HSE06+D3 run on RbBaAs in P6₃/mmc finished: calculated energy gap = 1.11 eV
HSE06 hybrid DFT run on Th(SO4)F2 in P4/n finished: calculated energy gap = 7.21 eV
GGA-PBEsol run on Al₄GeO₈(001) surface in C2/m, 15.1 Å slab finished: calculated energy gap = 2.08 eV
GGA-PBE run on zinc-blende AlP in F-43m finished: calculated energy gap = 1.59 eV [measured: band gap = 2.45 eV (300 K)]
WC run on L12 ScAl₃, biaxially strained by +2.4% in the (111) plane finished: calculated energy gap = 0.00 eV
GLLB-SC run on hexagonal WO₃ in P6/mmm finished: calculated energy gap = 2.16 eV [measured: WO3 (hexagonal, P6/mmm): band gap = 2.74 eV (nanostructure, UV-vis diffuse reflectance)]
r2SCAN meta-GGA run on Pa₂USb₂N₃ in P4/nmm finished: calculated energy gap = 0.00 eV
G0W0 with spin-orbit coupling run on CsGeI3 in R3m finished: calculated energy gap = 1.33 eV [measured: band gap = 1.6 eV]